Calculated properties

1. NaCl-type ScSb: PBEsol electron-phonon coupling parameter 0.115, electronic mean free path at room temperature 25.71 nm
2. rutile GeO2: PET-OMAD-S (machine-learned potential) single-crystal elastic constant C44 145.6 GPa, Poisson's ratio (Voigt–Reuss–Hill average) 0.262, longitudinal acoustic velocity (polycrystalline average) 8.061 km/s, transverse elastic wave velocity in the polycrystal 4.577 km/s, Debye temperature from elastic constants 717.4 K; vs measured: C44 = 161.5 GPa (single crystal, ultrasonics), Poisson's ratio = 0.256 (rutile, 293 K, Hill average of single-crystal elastic constants, ultrasonic pulse), longitudinal speed of sound = 8.56 km/s (rutile, 298 K), transverse speed of sound = 4.902 km/s (rutile, 293 K, Hill average of single-crystal elastic constants, ultrasonic pulse), Debye temperature = 870 K (tetragonal)
3. TaVC2 (space group P-6m2, no. 187): PET-OMat-S (machine-learned potential) incompressibility 231 GPa
4. Sr3Al2Te2O12 (space group P-4m2, no. 115): r2SCAN theoretical band-gap energy 2.04 eV
5. LiSbSe2 (space group P4/nmm, no. 129), 2D slab, 2L: MACE-MPA-0+D3(BJ) (machine-learned potential) cleavage energy Ecl 0.65 J/m2
6. Mg2GeSiN4 (space group Pc, no. 7): rSCAN theoretical band-gap energy 4.16 eV
7. Cd13Sb10 (space group P1): HSE06 theoretical minimum direct band gap 0.74 eV
8. CsFe2Se3 (space group Cmcm, no. 63): r2SCAN heat of formation -0.84 eV/atom
9. AlH3 (space group R-3c, no. 167): PBEsol incompressibility 40 GPa; vs measured: bulk modulus = 40 GPa
10. InAlSiO4 (space group P63): HSE06 theoretical band-gap energy 4.47 eV
11. Y2ScC4S (space group Immm): r2SCAN D_calc 4.15 g/cm3, energy relative to competing phases 167 meV/atom, cohesive energy (E_coh) 6.47 eV/atom, DOS at the Fermi level 0.36 per eV per atom
12. Ti3MoC4 (space group I4/mmm): PBE heat of formation -0.66 eV/atom